{"formula": "MnGeN2", "sg": "P63/mmc", "xc": "HSE06", "total magnetic moment per atom [μB/atom]": 0.8}
{"formula": "LaCoSiP", "sg": "P4/nmm", "case": "on the lattice of LaIrSiP", "xc": "HSE06", "total magnetic moment per atom [μB/atom]": 0.2}
{"formula": "Ru3VTa2", "sg": "Cmmm", "xc": "r2SCAN", "total magnetic moment per atom [μB/atom]": 0.0}
{"formula": "YFe5Ga7", "sg": "Imm2", "xc": "r2SCAN", "total magnetic moment per atom [μB/atom]": 0.9}
{"formula": "RuNi9Ti2", "sg": "P4/mmm", "xc": "r2SCAN", "total magnetic moment per atom [μB/atom]": 0.0}
{"formula": "PaMnF6", "sg": "R-3", "xc": "r2SCAN+U", "total magnetic moment per atom [μB/atom]": 0.8}
{"formula": "inverse Heusler InNiMn2", "xc": "r2SCAN", "total magnetic moment per atom [μB/atom]": 0.1}
{"formula": "Pd3FeKO8", "sg": "Cm", "xc": "r2SCAN", "total magnetic moment per atom [μB/atom]": 0.0}
{"formula": "MnPSe3", "sg": "R-3", "xc": "optB88-vdW", "remark": "in its own antiferromagnetic order", "total magnetic moment per atom [μB/atom]": 0.0}
{"formula": "RbSr2Mo2O8(OH)·H2O", "sg": "Cm", "xc": "r2SCAN", "total magnetic moment per atom [μB/atom]": 0.0}
{"formula": "NpSc6O12", "sg": "R-3", "xc": "r2SCAN", "total magnetic moment per atom [μB/atom]": 0.1}
{"formula": "Ca2CuGe", "sg": "P21/m", "xc": "r2SCAN", "total magnetic moment per atom [μB/atom]": 0.1}
{"formula": "PtFeTe4", "sg": "P2/m", "xc": "r2SCAN+rVV10", "total magnetic moment per atom [μB/atom]": 0.0}
{"formula": "Hf3B3N", "sg": "R-3m", "xc": "r2SCAN", "total magnetic moment per atom [μB/atom]": 0.0}
{"formula": "AuMnS2", "sg": "P-6m2", "xc": "r2SCAN", "remark": "the magnetic order is undecided", "total magnetic moment per atom [μB/atom]": 0.0}
{"formula": "HfNi2O4", "sg": "P21/c", "xc": "r2SCAN+U", "total magnetic moment per atom [μB/atom]": 0.0}
{"formula": "Mg4YKS6", "sg": "R-3m", "xc": "HSE06", "total magnetic moment per atom [μB/atom]": 0.0}
{"formula": "CuMnAu4", "sg": "P2/m", "xc": "PBEsol+SOC", "total magnetic moment per atom [μB/atom]": 0.7}
{"formula": "MnKF2Cl2", "sg": "P4/mmm", "xc": "PBEsol", "total magnetic moment per atom [μB/atom]": 0.7}
{"formula": "MnSrF6", "sg": "R-3", "xc": "r2SCAN+U", "total magnetic moment per atom [μB/atom]": 0.4}
{"formula": "Zn5Ni2La", "sg": "Immm", "xc": "r2SCAN", "total magnetic moment per atom [μB/atom]": 0.0}
{"formula": "Pd9Ni2MgTe2", "sg": "C2/m", "xc": "r2SCAN", "remark": "the magnetic order is undecided", "total magnetic moment per atom [μB/atom]": 0.2}
{"formula": "MgHgIn", "sg": "P-62m", "xc": "r2SCAN", "total magnetic moment per atom [μB/atom]": 0.0}
{"formula": "Ti2Cr3Si", "sg": "P63/mmc", "xc": "r2SCAN", "total magnetic moment per atom [μB/atom]": 0.0}
{"formula": "InCa8N4", "sg": "I4/m", "xc": "r2SCAN", "total magnetic moment per atom [μB/atom]": 0.1}
{"formula": "BaNi2Si2", "sg": "Cmcm", "xc": "r2SCAN", "total magnetic moment per atom [μB/atom]": 0.0}
{"formula": "Hf2PbCs2O6", "sg": "I4/mmm", "xc": "r2SCAN", "total magnetic moment per atom [μB/atom]": 0.0}
{"formula": "CdCuPd4Ni4", "sg": "P4/mmm", "xc": "r2SCAN", "remark": "the magnetic order is undecided", "total magnetic moment per atom [μB/atom]": 0.4}
{"formula": "NbMn4N4", "sg": "P-42m", "xc": "r2SCAN", "remark": "the magnetic order is undecided", "total magnetic moment per atom [μB/atom]": 0.0}
{"formula": "Li6NiFeC2O14P2", "sg": "Pm", "xc": "r2SCAN+U", "total magnetic moment per atom [μB/atom]": 0.0}
{"formula": "Zn4Cu4Ni", "sg": "I4/mmm", "xc": "r2SCAN", "total magnetic moment per atom [μB/atom]": 0.0}
{"formula": "quaternary Heusler SnNiCoMn", "case": "(001) in-plane biaxial strain of -1%", "xc": "PBEsol", "total magnetic moment per atom [μB/atom]": 1.2, "measured": "unstrained SnNiCoMn (F-43m): saturation moment per atom = 1.2 μB (5 K, magnetisation isotherm to 50 kOe)"}